First-principles data

DFT (r2SCAN) run on CuGa6 (No. 63) finished: Im ε_inter at ħω = 0.5 eV = 182, Im ε_inter at ħω = 0.75 eV = 121, Im ε_inter at ħω = 1 eV = 95, Im ε_inter at ħω = 1.25 eV = 65, Im ε_inter at ħω = 1.5 eV = 46, Im ε_inter at ħω = 2 eV = 30
DFT (r2SCAN) run on PdCu (No. 166) finished: EFG V_zz (Pd) = 0.73 ×10²¹ V/m², palladium electric field gradient (EFG) asymmetry parameter = 0.00, absolute value of the nuclear quadrupole coupling constant of palladium = 11.7 MHz, highest nuclear quadrupole resonance frequency of palladium = 3.50 MHz, EFG V_zz (Cu) = -1.73 ×10²¹ V/m², copper electric field gradient (EFG) asymmetry parameter = 0.00
r2SCAN+rVV10 run on Pb(001) on HfO2(210) (polar orthorhombic hafnia structure) (remark: this method failed a lab check: a work of adhesion's change between two substrates) finished: W_sep = 0.66 J m⁻², adhesion work (no more than twice the surface energy of the metal) = 0.66 J m⁻², contact angle = 66 deg
DFT (r2SCAN) run on Mn2FeS3 (No. 129) finished: formation energy = -0.86 eV per atom
r2SCAN+rVV10 run on Al2SnOCl6 (No. 14) finished: EFG V_zz (Sn) = -12.0 ×10²¹ V/m², tin electric field gradient (EFG) asymmetry parameter = 0.46, EFG V_zz (O) = -4.65 ×10²¹ V/m², oxygen electric field gradient (EFG) asymmetry parameter = 0.01, absolute value of the nuclear quadrupole coupling constant of oxygen = 2.88 MHz, highest nuclear quadrupole resonance frequency of oxygen = 0.864 MHz
hybrid DFT (HSE06) run on CaRhSb2 (P4/nmm), (100) surface, 4.3 Å film finished: work function = 4.53 eV
hybrid DFT (HSE06) run on chalcopyrite silver gallium telluride (101) surface, Ag-terminated, with Te beneath, from the bulk band edges finished: surface electron affinity (EA) = 4.02 eV
DFT (r2SCAN) run on AcRhTeO6 (No. 149) finished: energy above hull (E_hull) = 0.0 meV/atom, atomisation energy per atom = 5.07 eV per atom, mass per unit volume = 7.11 g/cm³, formation energy E_f calculated with spin–orbit coupling (SOC) = -1.919 eV per atom
DFT (r2SCAN) run on CsH3F4 (No. 167) (remark: has imaginary modes; without LO-TO splitting) finished: ω_max(Γ) = 3201 cm⁻¹
r2SCAN+rVV10 run on CuSnH2F8 (No. 2) finished: formation energy = -2.10 eV per atom
SevenNet-0 (machine-learned potential) run on Bi3SbO6 (Pc) finished: V/N = 17.0 Å³/atom
DFT (r2SCAN) run on TlZnSbF6 (No. 143) finished: energy offset between the first and second valence bands = 0.26 eV
r2SCAN+rVV10 run on TlIn2TaCl8 (No. 2) finished: energy above hull (E_hull) = 69 meV/atom, atomisation energy per atom = 3.56 eV per atom, mass per unit volume = 4.22 g/cm³, formation energy E_f calculated with spin–orbit coupling (SOC) = -1.330 eV per atom
r2SCAN+rVV10 run on FeC4O4 (No. 72), -2% [100] uniaxial strain (remark: doubtful) finished: effective mass of electrons = 7.35 mₑ
DFT (r2SCAN) run on Y5Ge3/InAlAs2 (001) interface finished: interface energy E_int = -0.55 J m⁻²
DFT (r2SCAN) run on FeIrPt2 (No. 65) finished: EFG V_zz (Fe) = -3.25 ×10²¹ V/m²
DFT (r2SCAN) run on PaTcH5 (No. 71) finished: V/N = 8.4 Å³/atom
r2SCAN+rVV10 run on RbK2LaCl6 (No. 146) finished: absolute value of the nuclear quadrupole coupling constant of lanthanum = 6.55 MHz, highest nuclear quadrupole resonance frequency of lanthanum = 1.40 MHz
r2SCAN with HSE06 band edges run on CrP2 on β-Ga2O3(001) (remark: this method failed its lab check) finished: φ_Bn = 0.05 eV, φ_Bp = 4.14 eV
optPBE-vdW run on brookite titania, sheared by +1.8% between the [001] and [100] axes finished: effective mass of electrons = 1.36 mₑ; vs lab value: unstrained TiO2 (anatase, I41/amd): electron mass 1 m_e (approximate)
PET-MAD-S 1.6 (machine-learned potential) run on face-centered cubic platinum, -2.4% [001] uniaxial strain finished: V/N = 15.4 Å³/atom; vs lab value: unstrained Pt (Fm-3m): volume 15.09 Å³/atom (diffraction)
PBEsol+DMFT run on β-molybdenum digermanide finished: largest long-lived d-shell local moment in the paramagnetic state = 0.032 μ_B, largest equal-time local magnetic moment of any d shell = 1.712 μ_B, quasiparticle mass enhancement = 1.069
DFT (r2SCAN) run on YPt6Ga4 (No. 187) finished: shear modulus G = 46.3 GPa, Young modulus = 128 GPa, lateral contraction ratio ν = 0.38, mass per unit volume = 14.2 g/cm³, K = 182 GPa, elastic anisotropy index Aᵁ = 0.09
DFT (r2SCAN) run on Pu3Pb (No. 221) finished: wavelength of the dip in R(λ) = 460 nm, R_min at the reflectivity dip = 50 %
r2SCAN+rVV10 run on ScSiI (P-3m1) finished: exfoliation energy (E_exf) = 16.04 meV/Å^2
hybrid DFT (HSE06) run on monoclinic HfO2 (P21/c), Al on Hf's site next to Sc on Hf's site finished: metastable ε(−/2−) − E_v = 1.23 eV, metastable E_c − ε(−/2−) = 4.45 eV
DD-RSH-CAM run on hafnium orthosilicate (No. 141), interstitial C (C_i) (remark: further charges may be stable) finished: ε(4+/2+) − E_v = 3.54 eV, E_c − ε(4+/2+) = 5.38 eV, ε(2+/0) − E_v = 4.29 eV, E_c − ε(2+/0) = 4.63 eV, ε(0/−) − E_v = 5.47 eV, E_c − ε(0/−) = 3.44 eV
r2SCAN+rVV10 run on Zr3S3Se2Te (No. 156), Sb incorporated on the Zr sublattice (Sb_Zr) (next to 6 S), 1 in every 12 substituted finished: electronic density of states near the Fermi level (within about 0.4 eV) = 0.123 states/eV per atom
DFT (r2SCAN) run on Ca3Ni2P3 (No. 63) finished: avg. Bader charge (Ca) = 1.39 e, avg. Bader charge (Ni) = -0.34 e, avg. Bader charge (P) = -1.16 e
hybrid DFT (HSE06) run on Ge7C (No. 44), Mn incorporated on the Ge sublattice (Mn_Ge) (site 5 of 7), 1 in every 28 substituted (remark: doubtful: the moment doesn't fit the electron count, so bands are partly filled on this k-mesh) finished: computed energy of the lowest unoccupied state relative to the highest occupied state = 0.000 eV, total magnetic moment per cell = 3.5 μ_B, highest spin moment of any atom = 3.527 μ_B
r2SCAN+rVV10 run on Ga2SiTe (No. 122), T/K = 300 finished: phonon thermal conductivity = 12 W m-1 K-1, isotopically pure κ_ph = 13 W m-1 K-1, lattice contribution to the thermal conductivity with 100 nm grains = 5.4 W m-1 K-1, phononic thermal diffusivity = 8.2 mm²/s, isochoric heat capacity per unit volume = 1.49 MJ/(m³ K), mode-heat-capacity-weighted average anharmonic linewidth as a percentage of frequency = 0.59
DFT (r2SCAN) run on Mg3Ag2Sn (No. 123) finished: EFG V_zz (Ag) = 1.01 ×10²¹ V/m², silver electric field gradient (EFG) asymmetry parameter = 0.00, EFG V_zz (Sn) = -6.62 ×10²¹ V/m², tin electric field gradient (EFG) asymmetry parameter = 0.00